{"formula": "BaSm₂O₄", "sg": "Pnma", "xc": "r2SCAN meta-GGA", "volume [Å³/atom]": 16.6}
{"formula": "HfNbFe₂", "sg": "P4/mmm", "xc": "r2SCAN meta-GGA", "unscreened Drude plasma energy [eV]": 3.87, "energy of the lowest-lying plasmon [eV]": 20.00, "solar absorptance α_s (opaque) [%]": 42, "T_vis of a 10 nm film [%]": 17, "⟨ε_2^inter⟩ (800–2500 nm)": 37}
{"formula": "NbTa₂Mo", "sg": "F4̄3m", "case": "constrained to the NbW₂Mo lattice", "xc": "rSCAN", "remark": "doubtful", "average electron speed at the Fermi level [10⁵ m/s]": 6.436}
{"formula": "La6CoIr2Pt", "sg": "R3", "xc": "r2SCAN meta-GGA", "calculated E_g (with SOC) [eV]": 0.00}
{"formula": "C₁₈H₃₂Cl₂N₁₂O₄Zn", "sg": "P1̄", "xc": "r2SCAN+rVV10", "conduction-band density-of-states effective mass [m₀]": 2.5, "effective density of states in the conduction band at room temperature [cm^-3]": 9.6e+19, "spacing of the two lowest CBs [eV]": 0.24, "hole effective mass [m₀]": 14, "hole DOS mass m_dh [m₀]": 9.8, "effective valence band density of states (300 K) [cm^-3]": 7.7e+20}
{"formula": "2H-TaS₂", "sg": "P6₃/mmc", "observed": "a = 3.316, c = 12.07 Å", "xc": "rVV10", "lattice parameter a [angstrom]": 3.362, "lattice constant c [angstrom]": 12.15}
{"formula": "tetragonal Ru₂Si₃", "xc": "r2SCAN meta-GGA", "shortest Ru–Si distance [angstrom]": 2.30}
{"formula": "LaRu₂Ga₂C", "sg": "P4/mmm", "xc": "r2SCAN meta-GGA", "imaginary dielectric function ε_2(633 nm)": 15}
{"formula": "Nd₂Cu₂O₅", "sg": "Pbam", "xc": "HSE06 hybrid DFT", "remark": "4f moments left out", "largest absolute integrated magnetization in any Cu atomic sphere [μ_B]": 0.68}
{"formula": "ScPt₆Sb", "sg": "P4/mmm", "xc": "r2SCAN meta-GGA", "Drude plasma frequency [eV]": 2.54, "rms electron group velocity at E_F [×10⁵ m/s]": 3.17, "figure of merit ρ_0λ [×10⁻¹⁶ Ω m²]": 26.6, "plasma frequency along the direction where it is lowest [eV]": 2.41, "max. plasma freq. [eV]": 2.60, "electrical resistivity times electron mean free path (ρ·λ) for transport along the best axis [×10⁻¹⁶ Ω m²]": 25.5}
{"formula": "YSc₂In₃Se₆", "sg": "C2/m", "case": "F_Se, 4i, frac. coords. 0.28 0 0.8, growth conditions minimizing the defect's E_form", "xc": "r2SCAN+rVV10 with HSE06 band edges", "formation energy (charge +1, Fermi level at VBM) [eV]": 1.26, "formation energy (charge 0, Fermi level at VBM) [eV]": 1.98}
{"formula": "Pd₂InSi", "sg": "P2₁/c", "xc": "r2SCAN meta-GGA", "volume-normalised absorption cross-section of a small spherical particle in water over 400–700 nm [μm²/μm³]": 15, "volume-normalised absorption cross-section of a small spherical particle in water over 700–1350 nm [μm²/μm³]": 5.0}
{"formula": "Zr₂Cu in contact with AlGaAs₂(110)", "xc": "r2SCAN with HSE06 band edges", "remark": "this method failed its lab check", "n-type Schottky barrier [eV]": 0.63, "p-type Schottky barrier [eV]": 1.11}
{"formula": "Td-WTe₂", "xc": "r2SCAN+rVV10", "shortest W–Te distance [angstrom]": 2.71}
{"formula": "WNi₁₄Ge", "sg": "P4/mmm", "xc": "r2SCAN meta-GGA", "principal component of the electric field gradient at the tungsten site [×10²¹ V/m²]": -5.59, "η_Q(W)": 0.00, "principal component of the electric field gradient at the germanium site [×10²¹ V/m²]": -1.14, "η_Q(Ge)": 0.00, "Ge quadrupolar coupling constant C_Q (absolute value) [MHz]": 5.42, "Ge NQR frequency ν_NQR (highest line) [MHz]": 0.903}
{"formula": "ZrTiCN", "sg": "R3m", "xc": "r2SCAN meta-GGA", "Drude plasma frequency [eV]": 6.04, "rms electron group velocity at E_F [×10⁵ m/s]": 7.24, "figure of merit ρ_0λ [×10⁻¹⁶ Ω m²]": 10.1, "plasma frequency along the direction where it is lowest [eV]": 5.99, "max. plasma freq. [eV]": 6.16, "electrical resistivity times electron mean free path (ρ·λ) for transport along the best axis [×10⁻¹⁶ Ω m²]": 9.60}
{"formula": "ScZr₂Ag", "sg": "P4mm", "xc": "r2SCAN meta-GGA", "Drude plasma frequency [eV]": 2.91, "rms electron group velocity at E_F [×10⁵ m/s]": 3.17, "figure of merit ρ_0λ [×10⁻¹⁶ Ω m²]": 19.3, "plasma frequency along the direction where it is lowest [eV]": 2.62, "max. plasma freq. [eV]": 3.05, "electrical resistivity times electron mean free path (ρ·λ) for transport along the best axis [×10⁻¹⁶ Ω m²]": 17.2}
{"formula": "ZrTiSe4", "sg": "P2/m", "case": "-3% biaxial strain in the (100) plane", "xc": "r2SCAN+D3(BJ)", "calculated VBM–CBM gap [eV]": 0.00}
{"formula": "Bi2Te2O5(TeO3)2", "sg": "P21/c", "case": "F on O's site, site 4e at 0.06 0.65 0.34, in the growth that favours it most", "xc": "r2SCAN with HSE06 band edges", "defect formation enthalpy with the Fermi energy at midgap [eV]": 0.21}
{"formula": "Sm₂Pd₅Cu₅(011) surface", "sg": "Pmmm", "xc": "r2SCAN meta-GGA", "surface energy per unit area [J/m²]": 1.59}
{"formula": "Sc₄Zn₃Ga", "sg": "R3̄m", "xc": "r2SCAN meta-GGA", "modulus of elasticity in shear [GPa]": 51.6, "Young modulus [GPa]": 128, "Poisson coefficient": 0.24, "theoretical density [g cm⁻³]": 5.00, "bulk modulus of elasticity [GPa]": 83.6, "elastic anisotropy index Aᵁ": 1.4}
{"formula": "Ra3Mo2O6N2", "sg": "R-3m", "xc": "r2SCAN meta-GGA", "principal component of the electric field gradient at the molybdenum site [×10²¹ V/m²]": -2.52, "η_Q(Mo)": 0.00, "Mo quadrupolar coupling constant C_Q (absolute value) [MHz]": 1.34, "Mo NQR frequency ν_NQR (highest line) [MHz]": 0.402, "principal component of the electric field gradient at the oxygen site [×10²¹ V/m²]": -4.24, "η_Q(O)": 0.01}
{"formula": "Ba2BiInS5", "sg": "Cmc21", "case": "at 300 K", "xc": "r2SCAN+rVV10", "lattice thermal conductivity along the a axis [W/m-K]": 2.8, "lattice thermal conductivity along [010] [W/m-K]": 1.0, "lattice thermal conductivity along the c axis [W/m-K]": 1.2}
{"formula": "Hf3Ru3SiP2", "sg": "P-62m", "xc": "r2SCAN meta-GGA", "electron occupation of the 3p subshell per phosphorus atom": 3.6, "centroid of the occupied P 3p PDOS (E_F = 0) [eV]": -5.26}
{"formula": "V₆PdSb", "sg": "Pm3̄", "xc": "r2SCAN meta-GGA", "magnitude of the V spin magnetic moment with spin-orbit coupling [μ_B]": 1.13}
{"formula": "LaGa₃", "sg": "C2/m", "case": "Sn_Ga (site 3 of 3), 1 out of 24", "xc": "r2SCAN meta-GGA", "ΔE_sub [eV]": 0.73}
{"formula": "Zr3CTe3", "sg": "P21/m", "xc": "r2SCAN meta-GGA", "worst-axis ρ_0λ [×10⁻¹⁶ Ω m²]": 431}
{"formula": "Sr2Pd3Bi5", "sg": "Cmc21", "xc": "r2SCAN+rVV10", "formation energy from the elements [eV/atom]": -0.56}
{"formula": "C14H22Cl4N2NiO10", "sg": "P-1", "xc": "r2SCAN+rVV10", "saturation magnetisation μ_0M_s [T]": 0.044}
{"formula": "LaI₂Br", "sg": "Cmcm", "xc": "r2SCAN+D3", "exfoliation energy [meV/Å^2]": 13.2}
{"formula": "Cr5B3", "sg": "I4/mcm", "case": "(001) surface, no spin", "xc": "r2SCAN meta-GGA", "surface energy per unit area [J/m²]": 3.61}
{"formula": "Cs3La2SmS6", "sg": "C2/m", "xc": "r2SCAN+rVV10", "volume [Å³/atom]": 31.5}